First-principles data

rVV10 predicts that C₁₈H₁₀F₃NO₆S₄ [P1̄, No. 2] has a lattice parameter along the a axis of 7.883 angstrom, a b-axis length of 8.000 angstrom, a unit cell dimension c of 16.47 angstrom, a ρ_calc of 1.804 g/cm3, an average nearest-neighbour interatomic distance of 1.281 angstrom and a minimum distance from F to its nearest neighbors of 1.365 angstrom. In experiments on it, a = 7.893, b = 8.096, c = 16.569 Å (single crystal, 300 K, single-crystal X-ray diffraction, on the paper's own axes).
BEEF-vdW predicts that scacchite (manganese(II) chloride) has a lattice parameter along the a axis of 3.753 angstrom and a unit cell dimension c of 18.398 angstrom. When it is measured, a = 3.711, c = 17.59 Å (scacchite, rhombohedral).
r2SCAN+D3(BJ) gives Sr substituting for Rb in RbNbOBr4 [C2] (1 in 4) a lattice parameter along the a axis of 13.24 angstrom, a b-axis length of 4.045 angstrom, a unit cell dimension c of 7.587 angstrom, a ⟨d⟩ from the doped site to its 8 NNs of 3.239 angstrom and a relative change in volume per atom of -2.499 %.
PBEsol gives Cr₃Ru [Cmcm, No. 63] (remark: doubtful) a lattice parameter along the a axis of 5.857 angstrom, a b-axis length of 8.147 angstrom, a unit cell dimension c of 3.988 angstrom, a ρ_calc of 8.973 g/cm3 and an average nearest-neighbour interatomic distance of 2.434 angstrom.
PBE+U predicts that cesium metavanadate [Pbcm, No. 57] (remark: it relaxed far from the starting structure) has a lattice parameter along the a axis of 5.962 angstrom, a b-axis length of 13.416 angstrom and a unit cell dimension c of 5.741 angstrom. In experiments on it, a = 5.393, b = 12.249, c = 5.786 Å (diffraction, on the paper's own axes).
r2SCAN predicts that PtCu₂Al [F4̄3m, No. 216] has a lattice parameter along the a axis of 5.938 angstrom, a ρ_calc of 11.08 g/cm3 and an average nearest-neighbour interatomic distance of 2.571 angstrom.
r2SCAN predicts that Nb₃MoN₃ [Immm, No. 71] has a lattice parameter along the a axis of 4.368 angstrom, a b-axis length of 4.373 angstrom, a unit cell dimension c of 8.509 angstrom, a ρ_calc of 8.514 g/cm3 and an average nearest-neighbour interatomic distance of 2.149 angstrom.
HSE06 predicts that Cd₅SSeTe₃ [R3m, No. 160] has a lattice parameter along the a axis of 4.484 angstrom, a unit cell dimension c of 55.05 angstrom, a ρ_calc of 5.486 g/cm3, an average nearest-neighbour interatomic distance of 2.698 angstrom, a minimum distance from Se to its nearest neighbors of 2.656 angstrom and a maximum distance from Se to its first-shell neighbors of 2.710 angstrom.